{"formula": "PtAsP", "sg": "P213", "xc": "r2SCAN", "bulk modulus K [GPa]": 171}
{"formula": "TiCrAl6", "sg": "P4/mmm", "xc": "r2SCAN", "bulk modulus K [GPa]": 110}
{"formula": "calcium lanthanum hafnium phosphide CaLa2HfP4", "sg": "P2/m", "xc": "r2SCAN", "bulk modulus K [GPa]": 83}
{"formula": "ZrMnPt6", "sg": "P4/mmm", "xc": "r2SCAN", "bulk modulus K [GPa]": 231}
{"formula": "Sc-Nb-Ru compound Sc2NbRu3", "sg": "Cmmm", "xc": "r2SCAN", "bulk modulus K [GPa]": 184}
{"formula": "zinc indium tin arsenide ZnIn2SnAs4", "sg": "I-42m", "xc": "r2SCAN+rVV10", "bulk modulus K [GPa]": 62}
{"formula": "Li3MgHf12N16", "sg": "Im-3m", "xc": "r2SCAN", "bulk modulus K [GPa]": 257}
{"formula": "ordered Mg0.25Cd0.75As2", "sg": "C222", "xc": "r2SCAN", "bulk modulus K [GPa]": 45}
{"formula": "Fe-Co-Pd-Pt compound Fe5CoPd2Pt2", "sg": "Pmm2", "xc": "PET-OMat-S (machine-learned potential)", "bulk modulus K [GPa]": 137}
{"formula": "Fe-Be compound Fe2Be", "sg": "I4/mcm", "xc": "r2SCAN", "bulk modulus K [GPa]": 154}
{"formula": "hafnium manganese silicide Hf3Mn2Si3", "sg": "Cmcm", "xc": "r2SCAN", "bulk modulus K [GPa]": 136}
{"formula": "yttrium gallium phosphide Y2GaP", "sg": "Cmcm", "xc": "r2SCAN", "bulk modulus K [GPa]": 79}
{"formula": "scandium nickel phosphide ScNi4P3", "sg": "P4/mmm", "xc": "r2SCAN", "bulk modulus K [GPa]": 180}
{"formula": "tin sulfide SnS", "sg": "P213", "xc": "r2SCAN+rVV10", "bulk modulus K [GPa]": 27, "experiment": "SnS (Pnma): bulk modulus = 36.6 GPa (synchrotron powder XRD under pressure)"}
{"formula": "Zr-Sn compound Zr5Sn", "sg": "Cmmm", "xc": "r2SCAN", "bulk modulus K [GPa]": 98}
{"formula": "La6As2PS3", "sg": "C2/m", "xc": "r2SCAN+rVV10", "bulk modulus K [GPa]": 80}
{"formula": "Sc2Ni2In", "sg": "Cmmm", "xc": "PBEsol", "bulk modulus K [GPa]": 100}
{"formula": "Pr-Cu-Sn compound Pr3Cu4Sn4", "sg": "Immm", "xc": "r2SCAN", "bulk modulus K [GPa]": 82}
{"formula": "barium ruthenium germanide BaRu2Ge2", "sg": "I4/mmm", "xc": "r2SCAN", "bulk modulus K [GPa]": 65}
{"formula": "Ta-Ni-In compound TaNiIn", "sg": "F-43m", "xc": "r2SCAN", "bulk modulus K [GPa]": 160}
{"formula": "Ti3Tc2Pd", "sg": "P-3m1", "xc": "r2SCAN", "bulk modulus K [GPa]": 204}
{"formula": "CdGa2GeN4", "sg": "I-42m", "xc": "r2SCAN", "bulk modulus K [GPa]": 180}
{"formula": "Mn-Co compound Mn3Co2", "sg": "R-3m", "xc": "r2SCAN", "bulk modulus K [GPa]": 123}
{"formula": "manganese fluoride MnF2", "sg": "I41/amd", "xc": "r2SCAN+U", "bulk modulus K [GPa]": 74, "experiment": "MnF2 (rutile, P42/mnm): bulk modulus = 85 GPa (298 K, pressure derivative fixed at 4.2, high-pressure X-ray diffraction)"}